{"formula": "Ge2SeS", "sg": "#11", "xc": "hybrid DFT (HSE06)", "theoretical least direct gap [eV]": 1.57, "lab value": "Ge2SeS (alloy, Pnma): smallest direct gap = 1.38 eV (polarised absorption and photoreflectance)"}
{"formula": "Hg5Sn2F12", "sg": "P-1", "xc": "hybrid DFT (HSE06)", "theoretical least direct gap [eV]": 2.77}